Ionization energy
- rubidium: 4.18 eV
- strontium: 5.69 eV
- yttrium: 6.22 eV
- zirconium: 6.63 eV
- niobium: 6.76 eV
- molybdenum: 7.09 eV